DFT results

Co2Ni3Pt3 [Immm, #71] | r2SCAN | average volume per atom 13 Å³ per atom
Co2VAl [Fm-3m] | r2SCAN | average volume per atom 12 Å³ per atom
Zr2Mn3Ga [P63/mmc, #194] | r2SCAN | average volume per atom 17 Å³ per atom
Cd2Mg3ZnSe6 [P1, #1] | HSE06 | average volume per atom 27 Å³ per atom
ZnSn4SeTe4 [I4mm, #107] | LDA | average volume per atom 28 Å³ per atom
Sr2NiCu [P63/mmc] | r2SCAN+rVV10 | average volume per atom 29 Å³ per atom
BiIn3Te6 [R3m, #160] | r2SCAN+rVV10 | average volume per atom 32 Å³ per atom
Mg2CoPtCu4 [I4/mmm, #139] | PBEsol (remark: not the ground state) | average volume per atom 13 Å³ per atom
Tl3HoSc2Se6 [C2/m, #12] | r2SCAN+rVV10 | average volume per atom 26 Å³ per atom
CaCuSi2 [P21/m, #11] | r2SCAN | average volume per atom 18 Å³ per atom
Pt2TiGe [Pmm2, #25] | r2SCAN | average volume per atom 17 Å³ per atom
NiBr3 [R-3c, #167] | vdW-DF2 | average volume per atom 26 Å³ per atom
MgSiP1.767As0.233 [I-42d], random alloy | r2SCAN | average volume per atom 21 Å³ per atom
La2CoAgGa [P4/mmm, #123] | r2SCAN | average volume per atom 25 Å³ per atom
InGa7As8 [F-43m, #216] | r2SCAN | average volume per atom 23 Å³ per atom
ZrCoNiSn [F-43m, #216] | r2SCAN | average volume per atom 16 Å³ per atom
Sc3CoAu2 [P4/mmm] | LDA | average volume per atom 17 Å³ per atom
La6Ge3N2 [I4/mmm] | HSE06 | average volume per atom 27 Å³ per atom
Zr6Sn2O [P4/mnc, #128] | r2SCAN | average volume per atom 20 Å³ per atom
Mg2NiRhGe2 [Ibam] | r2SCAN | average volume per atom 16 Å³ per atom
V5Cr4Ni [P4/mmm, #123] | PBEsol | average volume per atom 12 Å³ per atom
In5GaTe8 [I-4], +1.5% uniaxial strain along [001] | r2SCAN | average volume per atom 33 Å³ per atom
CaCrCoC2 [I-4m2, #119], spin spiral with a rotation angle of 120° | rVV10 | average volume per atom 12 Å³ per atom
HfSc3Ta4Ga4 [I4mm, #107], -3% uniaxial deformation along [100] | HSE06 | average volume per atom 19 Å³ per atom
MnRe2FeB4 [Pm] | r2SCAN | average volume per atom 9 Å³ per atom
FeTaTe3 [P21/m, #11], spin-restricted | rev-vdW-DF2 | average volume per atom 25 Å³ per atom [lab value: FeTaTe3 (P21): volume = 25.28 Å³/atom (diffraction)]
HoRh [Pm-3m, #221] | PBE | average volume per atom 20 Å³ per atom [lab value: volume = 19.44 Å³/atom (diffraction)]
Ba2Ni [R-3m, #166] | PBEsol | average volume per atom 39 Å³ per atom
Y3ScAg4 [P4/mmm] | r2SCAN | average volume per atom 23 Å³ per atom
corundum-type Mn2O3 [R-3c] | HSE06 | average volume per atom 10 Å³ per atom [lab value: Mn2O3 (Ia-3): volume = 10.45 Å³/atom (diffraction)]
L10 NiPt, -1.2% equibiaxial strain in (100) | HSE06 | average volume per atom 13 Å³ per atom
Ca4Al3GaO10 [C2/m] | HSE06 | average volume per atom 12 Å³ per atom